Simulation summary

* CrCaSi₂O₆ (C2/c): r²SCAN+U Neel temperature 23 K, T_MF 95 K, Weiss temperature -92 K, width of the magnon spectrum 12 meV, fastest spin-wave speed 4.7 km/s, lowest spin-wave speed c_min 1.5 km/s
* ZnIrCoTa (F-43m): r2SCAN meta-GGA Neel temperature 484 K, T_MF 639 K, width of the magnon spectrum 493 meV, fastest spin-wave speed 86 km/s
* In₃Cu₃O₈ (P2₁/c): r2SCAN meta-GGA Neel temperature 68 K, T_MF 122 K, Weiss temperature -75 K, width of the magnon spectrum 95 meV, fastest spin-wave speed 32 km/s, lowest spin-wave speed c_min 15 km/s
* CoTl₃Br₅ (I4/mcm): r²SCAN+U+rVV10 Neel temperature 4.5 K, T_MF 6.4 K, Weiss temperature -6.4 K, width of the magnon spectrum 1.1 meV, fastest spin-wave speed 0.65 km/s
* Zr3Co2PtAl3 (P-62m): r2SCAN meta-GGA Neel temperature 329 K, T_MF 465 K
* Mg₂MnP₂O₈ (P2₁/c): r²SCAN+U Neel temperature 5.0 K, T_MF 7.3 K, Weiss temperature -8.4 K, width of the magnon spectrum 0.81 meV, fastest spin-wave speed 0.52 km/s, lowest spin-wave speed c_min 0.18 km/s
* MoOCl₃ (P2₁/c): r²SCAN+U+rVV10 Neel temperature 7.1 K, T_MF 14 K, Weiss temperature 13 K, width of the magnon spectrum 14 meV, fastest spin-wave speed 0.80 km/s, lowest spin-wave speed c_min 0.33 km/s
* MnBiCsSe₃ (Cmcm): r2SCAN meta-GGA Neel temperature 32 K, T_MF 153 K, Weiss temperature -187 K, width of the magnon spectrum 17 meV, fastest spin-wave speed 11 km/s
* NaCoPO4 (P21/c): r²SCAN+U Neel temperature 7.2 K, T_MF 15 K, Weiss temperature -17 K, width of the magnon spectrum 2.6 meV, fastest spin-wave speed 1.6 km/s, lowest spin-wave speed c_min 0.22 km/s
* Fe₂Zr₃ (P4/mmm): r2SCAN meta-GGA (remark: With all its spins parallel, the crystal lies 14 meV per spin above this order in r2SCAN, which is far less than in the model. So its spins don't follow the model, and none of these values can be relied on) Neel temperature 549 K, T_MF 719 K, Weiss temperature 529 K, fastest spin-wave speed 36 km/s
* Bi₂GdO₄Cl (P4/mmm): r2SCAN meta-GGA Neel temperature 0.88 K, T_MF 2.3 K, Weiss temperature -4.1 K, width of the magnon spectrum 0.17 meV, fastest spin-wave speed 0.063 km/s, lowest spin-wave speed c_min 0.02 km/s
* SrSnVO5 (C2/c): r²SCAN+U Neel temperature 8.6 K, T_MF 18 K, Weiss temperature -16 K, width of the magnon spectrum 10 meV, fastest spin-wave speed 5.2 km/s, lowest spin-wave speed c_min 0.38 km/s
* SrLaMg2Co (P4/mmm): r2SCAN meta-GGA Neel temperature 154 K, T_MF 201 K, Weiss temperature -109 K, width of the magnon spectrum 255 meV, fastest spin-wave speed 110 km/s
* Li₂GeVO₅ (P4/nmm): r²SCAN+U Neel temperature 1.4 K, T_MF 2.3 K, Weiss temperature -0.53 K, width of the magnon spectrum 1.6 meV, fastest spin-wave speed 1.1 km/s; vs experimental value: Néel temperature = 2.1 K
* MnCsBr₂Cl (P4/mmm): r²SCAN+U+rVV10 Neel temperature 72 K, T_MF 107 K, Weiss temperature -145 K, width of the magnon spectrum 11 meV, fastest spin-wave speed 5.4 km/s
* PaMnLiSe₄ (Imma): r²SCAN+rVV10 Neel temperature 28 K, T_MF 42 K, Weiss temperature -53 K, width of the magnon spectrum 4.6 meV, fastest spin-wave speed 3.5 km/s, lowest spin-wave speed c_min 2.4 km/s
* WFe3Al2 (P4/mmm): r2SCAN meta-GGA Neel temperature 779 K, T_MF 1060 K, Weiss temperature -963 K, width of the magnon spectrum 368 meV, fastest spin-wave speed 89 km/s
* Os₂SrBa₃O₉ (P-3m1): r2SCAN meta-GGA Neel temperature 400 K, T_MF 763 K, Weiss temperature -913 K, width of the magnon spectrum 152 meV, fastest spin-wave speed 56 km/s, lowest spin-wave speed c_min 44 km/s
* HfIn₂MnO₆ (R3): r²SCAN+U Neel temperature 3.7 K, T_MF 4.4 K, Weiss temperature -1.6 K, width of the magnon spectrum 0.53 meV, fastest spin-wave speed 0.23 km/s, lowest spin-wave speed c_min 0.19 km/s
* Sr2CuWO6 (I4/m): r2SCAN meta-GGA Neel temperature 34 K, T_MF 74 K, Weiss temperature -89 K, width of the magnon spectrum 46 meV, fastest spin-wave speed 37 km/s; vs experimental value: Néel temperature = 24 K (by muon spin rotation, on a polycrystal), Curie-Weiss temperature = -116 K
* YCoSi (I4/mmm): r2SCAN meta-GGA Neel temperature 238 K, T_MF 358 K, Weiss temperature 348 K
* Li2SrRu2O7 (I4/mmm): r2SCAN meta-GGA Neel temperature 298 K, T_MF 539 K, Weiss temperature -585 K, width of the magnon spectrum 124 meV, fastest spin-wave speed 46 km/s, lowest spin-wave speed c_min 0.25 km/s
* NiCaF₄ (C2/c): r²SCAN+U Neel temperature 6.8 K, T_MF 9.6 K, Weiss temperature -10 K, width of the magnon spectrum 2.5 meV, fastest spin-wave speed 1.1 km/s, lowest spin-wave speed c_min 0.75 km/s
* Zn2FeSbO6 (P21/m): r2SCAN meta-GGA Neel temperature 149 K, T_MF 316 K, Weiss temperature -292 K, width of the magnon spectrum 35 meV, fastest spin-wave speed 19 km/s, lowest spin-wave speed c_min 5.8 km/s